Gd6I10Ir in #2 by r²SCAN+rVV10 => computed minimum direct band gap 0.29 eV, computed SOC-corrected band gap 0.22 eV
CeN5Si3 in #19 by HSE06 => computed minimum direct band gap 4.28 eV
BeP2 in C2/c by HSE06 => computed minimum direct band gap 1.66 eV
silver antimony disulfide (AgSbS2) in #43 by HSE06 => computed minimum direct band gap 1.22 eV, computed SOC-corrected band gap 1.01 eV, computed direct band gap with SOC 1.17 eV [observed: AgSbS2 (miargyrite, monoclinic, Cc): band gap 1.72 eV (powder, diffuse reflectance spectroscopy); AgSbS2 (phase not stated): band gap 1.72 eV]
BrCl5Cs2Ir in #107 by HSE06 => computed minimum direct band gap 1.38 eV
K2PtSeTe in #44 by HSE06 => computed minimum direct band gap 2.38 eV, computed SOC-corrected band gap 1.74 eV, computed direct band gap with SOC 2.20 eV
KZnScS3 in Cmcm by HSE06 => computed minimum direct band gap 3.27 eV
Fr5CuO2Te in P4/mmm by HSE06 => computed minimum direct band gap 1.50 eV, computed SOC-corrected band gap 1.49 eV, computed direct band gap with SOC 1.51 eV
NiAsO3 in P1 by HSE06 => computed minimum direct band gap 4.36 eV, D_calc 5.01 g/cc, ΔE vs. competing phases 40 meV per atom
C14H13BrN2O2S in P-1 by r²SCAN+rVV10 => computed minimum direct band gap 2.96 eV
1T-tin(IV) selenide in #164 by HSE06+D3 => computed minimum direct band gap 1.84 eV, D_calc 6.21 g/cc, ΔE vs. competing phases -63 meV per atom [observed: smallest direct gap 1.62 eV (CdI2 type (C6), direct transition, optical absorption), density 6.01 g/cm³ (trigonal)]
BiMoSbSe5 in #143 by r²SCAN+rVV10 => computed minimum direct band gap 0.88 eV
Eu3ZnNb2O9 in P-3m1 by HSE06 => computed minimum direct band gap 1.60 eV
Ga4S7Sn in #7 by HSE06 => computed minimum direct band gap 3.45 eV, computed SOC-corrected band gap 3.24 eV, computed direct band gap with SOC 3.45 eV [observed: band gap 3.1 eV, band gap 3.1 eV (monoclinic)]
AlIn3LiP3STe in #44 by HSE06 => computed minimum direct band gap 1.40 eV
H4Np2S in #166 by r²SCAN => computed minimum direct band gap 0.41 eV, computed SOC-corrected band gap 0.31 eV